We ran r2SCAN on monoclinic Ca2RhF8 (space group C2/m, #12) and found that its field gradient Vzz (Ca) is 2.41 ×10²¹ V/m², its field gradient's asymmetry (Ca) is 0.41, its quadrupole coupling size (Ca) is 2.38 MHz, its highest NQR line (Ca) is 0.500 MHz, its field gradient Vzz (Rh) is -21.3 ×10²¹ V/m² and its field gradient's asymmetry (Rh) is 0.51.
We ran r²SCAN+U on hexagonal Ba3FeRu2O9 (space group P63mc, #186) and found that its mean Bader charge (Ba) is 1.61 e, its mean Bader charge (Fe) is 1.85 e, its mean Bader charge (Ru) is 1.94 e and its mean Bader charge (O) is -1.17 e.
When monoclinic Y5SiTe5 (space group C2/m, #12) is calculated with r²SCAN+rVV10 (remark: metallic, and in good metals electrons carry most of the heat), the bulk over shear modulus is 1.54, the longitudinal sound speed is 4.30 km/s, the transverse sound speed is 2.54 km/s, the mean sound speed is 2.81 km/s, the Debye temperature is 268 K and the minimum lattice thermal conductivity is 0.53 W/(m K).
We ran r²SCAN+rVV10 on orthorhombic FrRuS2 (space group Immm, #71) and found that its electron density of states mass is 4.9 m_e, its effective density of conduction states at 300 K is 2.7e+20 per cm³, its distance to the next conduction band of its spin is 0.03 eV, its hole mass is 2.4 m_e, its hole density of states mass is 3.1 m_e and its effective density of valence states at 300 K is 1.4e+20 per cm³.
When Ca2FeH6 (space group Fm-3m) is calculated with r2SCAN, the volume is 9.4 Å³ per atom.
We ran r²SCAN+rVV10 on Cs2W(O2)4 (space group P21/c) and found that its volume is 17.3 Å³ per atom.
We ran r2SCAN on monoclinic Pd2Cu2Au (space group C2/m, #12) and found that its elastic constant (C46) is -12.0 GPa.
When tetragonal Mg2KGaS4 (space group I-42m, #121) (same cell size and shape as Mg2AgGaS4) is calculated with r2SCAN, the lowest optical phonon at the zone centre (negative if imaginary) is 35.11 cm⁻¹, the mean electronic relative permittivity is 3.970, the long-wavelength refractive index (mean over directions) is 1.993 and the birefringence (extraordinary less ordinary index) is 0.070.
We ran r²SCAN+rVV10 on orthorhombic Mo2Sb3P2 (space group Pmmm, #47) and found that its net magnetic moment is 0.00 μB per atom.
When monoclinic SnSiC (space group Cm, #8) is calculated with PBEsol, the density of states within about 0.2 eV of the Fermi level is 0.262 states/eV per atom.
When a neutral Ti-on-Mo antisite (site 3 of 3) in TiMo3Ge7Si (space group Pm) (24-atom cell) is calculated with PBEsol, the density of states within about 0.4 eV of the Fermi level is 0.470 states/eV per atom.
We ran HSE06+D3 on triclinic C10H10O4Se2 (space group P-1, #2) (same cell size and shape as C10H10O4S2) and found that its mean electron effective mass is 1.47 electron masses.
We ran HSE06 + SOC on the junction between InAsSb (Sb fraction 0.125) and AlGaSb (Al fraction 0.0625) (substrate: GaSb(110)) and found that its electron barrier from the first layer into the second is 0.911 eV, its hole barrier from the first layer into the second is -0.417 eV, its calculated first layer's gap is 0.147 eV and its calculated second layer's gap is 0.640 eV.
We ran HSE06 on cubic indium monobismuthide (space group Fm-3m, #225) and found that its formation energy is 0.06 eV per atom.
When iron(110)/copper(110), lattice match 4 is calculated with r²SCAN+rVV10, the work of separation is 3.50 J/m², the shortest distance across is 2.31 Å and the contact potential is 0.290 eV.
We ran r2SCAN on K2HgF5 (space group C2/c) and found that its mean Bader charge (K) is 0.91 e, its mean Bader charge (Hg) is 1.60 e and its mean Bader charge (F) is -0.68 e.
We ran r2SCAN on trigonal Ge4Si5C3 (space group P3m1, #156) and found that its volume is 15.9 Å³ per atom.
We ran r2SCAN on an orthorhombic Sr3Pd4As4(112) slab (space group Pmmm, #47) and found that its surface energy is 0.78 J/m².
We ran r2SCAN on orthorhombic RbSrZnF6 (space group Imma, #74) and found that its electron density of states mass is 14 m_e, its effective density of conduction states at 300 K is 1.4e+21 per cm³, its hole mass is 3.1 m_e, its hole density of states mass is 4.2 m_e, its effective density of valence states at 300 K is 2.1e+20 per cm³ and its distance to the next valence band of its spin is 0.12 eV.
We ran r²SCAN+rVV10 on rhombohedral Cs4Sc3PaSe8 (space group R-3m, #166) and found that its calculated band gap with spin-orbit coupling is 0.00 eV.
When the calcium hydride (001)/AlInAs2(001) [zincblende (100)] heterojunction is calculated with r²SCAN+rVV10 with HSE06 band edges, the valence offset (film less substrate) is -1.99 eV.
When orthorhombic ScTaCo2Sb2 (space group Pmn21, #31) is calculated with r²SCAN + SOC (remark: The undoped crystal's own electrons and holes change the coefficient by 10 μV/K or more up to 10¹⁹ per cm³ at 900 K, and the second set's often at heavier doping and lower temperature too. Those values hang on the gap, and on giving electrons and holes the same relaxation time. HSE06 gives these bands a gap of 1.21 eV), the undoped Seebeck coefficient (a, 600 K) is 336 μV/K, the undoped Seebeck coefficient (a, 900 K) is 131 μV/K, the undoped Seebeck coefficient (b, 600 K) is -899 μV/K, the undoped Seebeck coefficient (b, 900 K) is -548 μV/K, the undoped Seebeck coefficient (c, 600 K) is -257 μV/K and the undoped Seebeck coefficient (c, 900 K) is -323 μV/K.
We ran HSE06 + SOC on valence-band holes in monoclinic Sr2HfSnO6 (space group P21/c, #14) and found that its Seebeck coefficient at 600 K (doping 1e+18 per cm³) is 833 μV/K, its Seebeck coefficient at 600 K (doping 1e+19 per cm³) is 635 μV/K, its Seebeck coefficient at 600 K (doping 1e+20 per cm³) is 437 μV/K and its Seebeck coefficient at 600 K (doping 1e+21 per cm³) is 242 μV/K.
When valence-band holes in trigonal ordered AgIn0.5Ga0.5O2 (space group P-3m1, #164) is calculated with HSE06 + SOC, the Seebeck coefficient at 300 K (doping 1e+18 per cm³) is 767 μV/K, the Seebeck coefficient at 300 K (doping 1e+19 per cm³) is 568 μV/K, the Seebeck coefficient at 300 K (doping 1e+20 per cm³) is 371 μV/K and the Seebeck coefficient at 300 K (doping 1e+21 per cm³) is 176 μV/K.
We ran PBEsol+DMFT at 600 K with a fixed double counting, paramagnetic on rhombohedral WRu5Si4 (space group R-3m, #166) (double counting: fixed, bands: pbesol, kelvin: 600) and found that its paramagnet's gap by DMFT is 0.0 eV, its mass enhancement by DMFT is 1.07, its electronic heat capacity coefficient γ by DMFT, per formula unit is 19.7 mJ/(mol K²), its lasting local moment by DMFT is 0.11 μB and its instantaneous local moment by DMFT is 1.452 μB.
When tetragonal Ga5N4P (space group I-4m2, #119) is calculated with SG4, the density of states within about 0.2 eV of the Fermi level is 0.051 states/eV per atom.
We ran PBEsol on Gd2S3-type yttrium sesquioxide and found that its volume is 12.5 Å³ per atom. In the lab, Y2O3 (Ia-3) shows a volume of 14.81 Å³/atom (diffraction).
When triclinic C12H8Br2AuN4 (space group P-1, #2) (at a pressure of 2.5 GPa) is calculated with HSE06+D3(BJ), the volume is 11.1 Å³ per atom.
When orthorhombic Nd3TaO7 (space group C2221, #20) (T = 600 K) is calculated with r2SCAN, the median free path (heat carriers) is 14 nm, the median speed (heat carriers) is 2.8 km/s and the median lifetime (heat carriers) is 5.3 ps.
We ran r²SCAN+rVV10 on monoclinic lithium yttrium bromide (space group C2/c, #15) and found that its nearest neighbours (Li–Br) is 2.70 Å and its nearest neighbours (Y–Br) is 2.78 Å.
When Sn5As4Se (space group C2/m) is calculated with r2SCAN, the electrons per atom (filled shells, Sn 5s) is 1.6, the band centre from the Fermi level (filled shells, Sn 5s) is -6.70 eV, the electrons per atom (filled shells, Sn 5p) is 2.0, the electrons per atom (filled shells, As 4s) is 1.7, the band centre from the Fermi level (filled shells, As 4s) is -10.91 eV and the electrons per atom (filled shells, As 4p) is 3.6.
We ran r2SCAN on orthorhombic NiRhSn2 (space group Pnnm, #58) (remark: metallic, and in good metals electrons carry most of the heat) and found that its bulk over shear modulus is 2.80, its longitudinal sound speed is 4.69 km/s, its transverse sound speed is 2.31 km/s, its mean sound speed is 2.59 km/s, its Debye temperature is 293 K and its minimum lattice thermal conductivity is 0.75 W/(m K).